First-principles data

PBEsol+DMFT run on Co1 Fe2 Mn1 Ni1 [Fmm2, no. 42], +2% uniaxial strain along [010] finished: largest long-lived d-shell local moment in the paramagnetic state = 1.759 Bohr magnetons, highest instantaneous on-site magnetic moment of the d electrons = 2.442 Bohr magnetons
r2SCAN+U run on Co1 Li1 O4 P1 [C2/c, no. 15], at 600 K finished: lattice thermal conductivity κL in the a direction = 3.8 W/(m K), phonon thermal conductivity along b = 3.7 W/(m K), LTC along the c-axis = 3.9 W/(m K)
r²SCAN run on In1 Ni3 Sn2 [P6/mmm, no. 191] finished: elastic shear modulus = 59.1 GPa, E = 153 GPa, Poisson ratio = 0.30, calculated density = 8.60 g/cm3, bulk modulus −V(∂P/∂V) = 125 GPa, universal anisotropy index A^U = 0.17
r²SCAN run on O6 Sc1 Sn1 Sr2 [Fm-3m, no. 225], Mössbauer hyperfine parameters of 119Sn finished: isomer shift at Sn nuclei (CaSnO3 or SnO2 standard) = 0.01 mm/s, quadrupole splitting (QS) at the Sn site = 0.00 mm/s
BLYP run on filled skutterudite EuRu4Sb12 finished: formation energy from the elements = -0.19 eV atom⁻¹
r2SCAN+rVV10 run on Ga1 Ge1 Se1 [R-3m, no. 166], at 300 K finished: median group velocity of heat-carrying phonons along the direction of highest thermal conductivity = 1.7 km/s, median lifetime of the phonons responsible for heat conduction along the easiest heat-flow direction = 42 ps
r²SCAN run on Co1 Ga2 Ti1 [Cmcm, no. 63], (001) face, 6.2 Å film finished: ⟨dNN⟩ = 2.380 Å, film thickness t from the outermost nuclear positions = 5.503 Å, min. internuclear distance = 2.354 Å
r²SCAN run on V6FeCo [Pm-3] finished: bare conduction-electron plasma energy Ep = 3.28 eV, lowest plasmon excitation energy = 11.68 eV, plasmonic figure of merit −ε′/ε″ at 633 nm = 0.29, opaque-surface solar absorptance α_sol = 31 %, visible light transmittance of a 10 nm film = 11 %, interband ε2 averaged over 800–2500 nm = 75
GAM run on Al2 Cu3 W1 [P63/mmc, no. 194] finished: mean density of states in a window of roughly ±0.4 eV centred on EF = 0.504 states/eV per atom
HSE06+SOC run on In1 S1 Sb1 [Cm, no. 8], hole transport finished: Seebeck coefficient (1e+18 cm⁻³ doping, 600 K) = 579 uV/K, Seebeck coefficient (1e+19 cm⁻³ doping, 600 K) = 381 uV/K, Seebeck coefficient (1e+20 cm⁻³ doping, 600 K) = 188 uV/K, Seebeck coefficient (1e+21 cm⁻³ doping, 600 K) = 58 uV/K
r²SCAN run on In1 Ru1 Sc2 [P4/mmm, no. 123], (100) face, terminated by half a layer of Sc, with RuIn beneath finished: tensile surface stress τ averaged over in-plane directions = 1.3 N/m
r2SCAN with HSE06 band edges run on Ca2 O3 Zn1 [Cmc21, no. 36], Li(Ca), in the growth that favours it most (remark: further charges may be stable) finished: midgap formation energy = 0.08 eV
r2SCAN+rVV10 run on CdGa4Sb4S [R3m] finished: bulk elastic modulus = 56 GPa
GGA-PBEsol run on Co1 Ge1 Mn1 Ti1 [F-43m, no. 216], neutral Mn(Ge), 32-atom cell (remark: doubtful) finished: net spin magnetization integrated over the cell = 2.999 Bohr magnetons, maximum local spin moment = 2.276 Bohr magnetons
r2SCAN+SOC run on O6 Pb2 Sb1 Tm1 [R-3, no. 148], hole transport finished: Seebeck coefficient (1e+18 cm⁻³ doping, 300 K) = 635 uV/K, Seebeck coefficient (1e+19 cm⁻³ doping, 300 K) = 438 uV/K, Seebeck coefficient (1e+20 cm⁻³ doping, 300 K) = 245 uV/K, Seebeck coefficient (1e+21 cm⁻³ doping, 300 K) = 90 uV/K
r2SCAN+rVV10 run on Ga1 K6 Na3 Sb4 [P63/mmc, no. 194] finished: stiffness coefficient c11 = 37.7 GPa, stiffness coefficient c12 = 11.5 GPa, stiffness coefficient c13 = 10.3 GPa, stiffness coefficient c33 = 38.9 GPa, stiffness coefficient c44 = 11.0 GPa
r²SCAN run on YbHCl [P4/nmm] finished: electron–LO-phonon coupling constant αe = 1.32, electron polaron stabilization energy = 46 meV, effective mass of the electron polaron = 0.74 m_e, effective LO phonon energy ħω_LO = 35 meV
r2SCAN+U run on orthorhombic LiVO(PO4) finished: phonon cutoff frequency = 1204 cm⁻¹, highest LO phonon frequency at Γ = 1204 cm⁻¹, average phonon frequency ⟨ω⟩ = 480 cm⁻¹, ΘD from the first moment of the phonon DOS = 921 K, widest gap in the phonon density of states = 169 cm⁻¹, zero-point energy = 89.3 meV atom⁻¹
r²SCAN run on Ce1 Ge1 Ni1 [P63/mmc, no. 194] finished: mean atomic volume = 19.2 Å³ per atom [experiment: Ce1 Ge1 Ni1 (Pnma): volume 18.83 Å³/atom (diffraction)]
HSE run on Se3 Tl2 Zr1 [P21/m, no. 11], neutral Ar(i), 24-atom cell finished: computed maximum gap around the Fermi energy = 1.147 eV, computed energy separation between the highest filled and lowest empty states = 1.147 eV
r2SCAN+rVV10 run on Cs1 K1 Pt1 Se2 [Imm2, no. 44] finished: Se 4p PDOS per atom integrated over occupied states = 4.8, Se 4p-band center vs. VBM (occupied states) = -2.71 eV
r2SCAN with HSE06 band edges run on AgCuAl2Se4 [I-42m], N on Se's site (remark: further charges may be stable) finished: number of unpaired electrons in the 0 charge state = 1, number of unpaired electrons in the -1 charge state = 0.00
r2SCAN+rVV10 run on Cl2 I2 Pb1 Tl2 [I4/mmm, no. 139] finished: E(VB) − E(VB−1) = 1.01 eV
PET-MAD-S 1.6 (machine-learned potential) run on ZrTiMoCu [F-43m] finished: minimum optical phonon frequency ω_min at the Γ point (imaginary modes negative) = 164.4 cm⁻¹
r²SCAN run on ScHfInGa [P4mm] finished: Fermi-level density of states g(EF) in the presence of SOC = 0.68 per eV per atom
r²SCAN run on As1 Ni1 Ti1 [Pnma, no. 62] finished: mean atomic volume = 13.6 Å³ per atom
r²SCAN run on Ca1 Cl4 Sn1 [C2/m, no. 12], on the lattice of CaSnBr4 finished: computed minimum vertical band gap = 3.517 eV
r²SCAN run on sillenite-type Bi12SiO20 finished: static dielectric constant κ = 51.4 [experiment: static permittivity 56 (dc)]
r²SCAN run on Au2 Mn1 Nb1 [P4/mmm, no. 123] finished: Nb 4d projected DOS at the Fermi level (states/eV per Nb atom) = 1.07, Mn 3d projected DOS at the Fermi level (states/eV per Mn atom) = 0.32, Au 5d projected DOS at the Fermi level (states/eV per Au atom) = 0.12
GGA-PBEsol run on Heusler Co2MnGa finished: minority-spin electron-phonon coupling constant λ = 0.043, minority-spin transport electron-phonon coupling constant = 0.042
r2SCAN+U run on Li5V7O12 [P1] finished: nearest-neighbour V–O distance = 1.99 Å, nearest-neighbour Li–O distance = 2.01 Å
r²SCAN run on Mg4 O9 Sb2 [P-3c1, no. 165] finished: average self-force constant of Mg = 170 N/m, average self-force constant of Sb = 605 N/m, average self-force constant of O = 234 N/m